Simulation summary

According to DFT (r2SCAN), HfZnGa6 (P4/mmm, No. 123) has a Hf-site Vzz of 2.17 ×10²¹ V/m², a (Vxx − Vyy)/Vzz at the Hf site of 0.00, a Hf quadrupolar coupling constant CQ (absolute value) of 177 MHz, a highest NQR transition frequency for Hf of 37.9 MHz, a Zn-site Vzz of -2.71 ×10²¹ V/m² and a (Vxx − Vyy)/Vzz at the Zn site of 0.00.
According to r2SCAN+rVV10 shifted to the HSE06 gap, Sr3SnS4 (I4/mmm, No. 139) has a calculated absorption threshold measured from the band-gap energy of 0.04 eV, an absorption threshold for vertical transitions at α = 10 μm⁻¹ of 1.69 eV, a direct-transition absorption coefficient α(589 nm) of 13 per μm and a photovoltaic efficiency limit of a 0.5 μm film from direct optical transitions of 31.3 %.
At the r2SCAN shifted to the HSE06 gap with spin–orbit coupling level, Rb2PbP2S6 (R-3m, No. 166) shows a long-wavelength limit of the optical refractive index n∞ of 2.58, a high-frequency dielectric constant ε∞ of 6.65, a refractive index at 589 nm of 3.03, a Δn(λ → ∞) of 0.137, a birefringence at a wavelength of 589 nm of 0.158 and an absorption threshold for vertical transitions at α = 1 μm⁻¹ of 1.00 eV.
At the r2SCAN+U level, NiCr2PaO8 (I-4m2, No. 119) shows an ab-plane hole mass of 5.2 mₑ and a m*h,∥c of 0.71 mₑ.
According to r2SCAN+rVV10, NiMo6Te6 (C2/m, No. 12) has a D_calc of 7.32 g/cm^3, an energy relative to the most stable decomposition products of 31 meV per atom and a density of states at the Fermi level of 0.24 per eV per atom.
At the r2SCAN+U level, ordered W0.5Mo0.5F3 (R-3, No. 148) shows an electron effective mass m* of 1.50 mₑ.
According to DFT (r2SCAN), CaMgSi2O6 (calcium magnesium metasilicate) (C2/c, No. 15) has a K/μ of 1.61, a longitudinal wave velocity of 7.10 km/s, a vt of 4.14 km/s, a Debye sound velocity vD of 4.59 km/s, a ΘD of 590 K and a glass limit of κ_lat of 1.6 W/(m·K). As measured, it has a longitudinal speed of sound of 7.84 km/s (pyroxene (diopside)), a transverse speed of sound of 4390 m/s (diopside, isotropic average, natural mineral), a mean speed of sound of 4.989 km/s (measured elastic constants) and a Debye temperature of 668 K (single crystal, from elastic constants, mean sound speed from measured single-crystal elastic constants).
According to r2SCAN+rVV10, antifluorite potassium hexabromorhenate (Fm-3m, No. 225) has a formation energy of -1.17 eV/atom. Experimentally, it has a formation enthalpy of -1036 kJ/mol (solution thermochemistry).
At the DFT (r2SCAN) level, MgZn2O3 (Imm2, No. 44) shows an rms displacement u_rms of O along [100] at T = 298 K of 0.083 Å, a root-mean-square displacement of oxygen atoms along b at 298 K of 0.081 Å and an rms vibrational amplitude of oxygen in the c direction at 298 K of 0.082 Å.
According to HSE06 with spin–orbit coupling, Sr2Cu2S3 (C2/m, No. 12) has a thermoelectric power of the undoped crystal at 900 K of -469 uV/K.
According to DFT (r2SCAN), Ca2PtO4 (Pbam, No. 55) (at a temperature of 300 K) has a lattice thermal conductivity κL of an individual 100 nm crystallite along the a axis of 5.8 W/(m·K), an intragranular κ_lat along the b axis (grain size 100 nm) of 5.2 W/(m·K) and a c-axis lattice thermal conductivity of a single 100 nm grain of 19 W/(m·K).
According to r2SCAN shifted to the HSE06 gap, CsPtAtO6 (P312, No. 149) has a long-wavelength limit of the optical refractive index n∞ of 2.27, a high-frequency dielectric constant ε∞ of 5.14, a refractive index at 589 nm of 2.95, a Δn(λ → ∞) of 0.484, a birefringence at a wavelength of 589 nm of 1.300 and an absorption threshold for vertical transitions at α = 1 μm⁻¹ of 2.29 eV.